Simulation summary

At the PBE+U level, Li₃Co₂Fe₂O₈ (#12) shows a mass per unit volume of 4.53 g cm⁻³.
According to PBEsol, rock-salt ScSb (Fm-3m) (at 1.5 GPa) (remark: without LO-TO splitting) has a highest phonon wavenumber at q = 0 (without LO–TO splitting) of 230 cm^-1.
At the PET-OMAD-S (machine-learned potential) level, CoOs₃Al₄ (#229) shows a Hill-averaged shear modulus GH of 112.4 GPa, a polycrystalline Young's modulus (Hill) of 288.7 GPa, a highest Γ-point phonon frequency of the simulation cell of 386.4 cm^-1, an enthalpy of mixing ΔH_mix from the Pm3̄m end members OsAl and CoAl of 12.35 meV per atom, a Poisson's ratio (Voigt–Reuss–Hill average) of 0.284 and a polycrystalline longitudinal elastic wave velocity vl of 5.624 km s⁻¹.
According to HSE06+D3, UTeO₆ (#14) has a volume of 16 Å³/atom.
At the r2SCAN level, RbBr₂Cl (#160) shows a net magnetic moment μ of 0.0 μ_B/atom.
According to SCAN, NaNCO (#160) has a volume of 14 Å³/atom. In the lab, it shows a volume of 13.93 Å³/atom (diffraction).
According to evGW0, inverse spinel dizinc stannate (#74) has a calculated E_gap of 3.5 eV.
According to r2SCAN, ScMgCu₄ (#216) has a net magnetic moment μ of 0.0 μ_B/atom.
According to r2SCAN, MnBe (#194) has a volume of 11 Å³/atom.
At the r2SCAN level, Fe₂MnAl (#225) shows a maximum local magnetic moment of 2.70 μ_B, a magnetization of 1.79 T, a magnitude of the spin polarization at the Fermi level of 41 % and a ferromagnetic stabilization energy relative to the lowest competing magnetic order of 15 meV per magnetic atom. Measurements on it find a saturation moment per atom of 0.3425 μB (2 K, spontaneous magnetization).
At the r2SCAN+D4 level, Li₄Cu₂S₃ (#69) shows a mass per unit volume of 2.89 g cm⁻³ and an energy relative to the most stable decomposition products of 43 meV per atom.
According to PBE, NbO (niobium(II) oxide) (#189) has a mass per unit volume of 7.60 g cm⁻³, an energy relative to the most stable decomposition products of 424 meV per atom, an E_coh of 6.65 eV/atom and a D(EF) of 0.83 per eV per atom. In experiments on NbO (Pm-3m), the cohesive energy is 7.3 eV per atom (heat of atomization of crystalline solid). In experiments on NbO (cubic, Pm-3m), the density is 7.3 g/cm³ (theoretical density).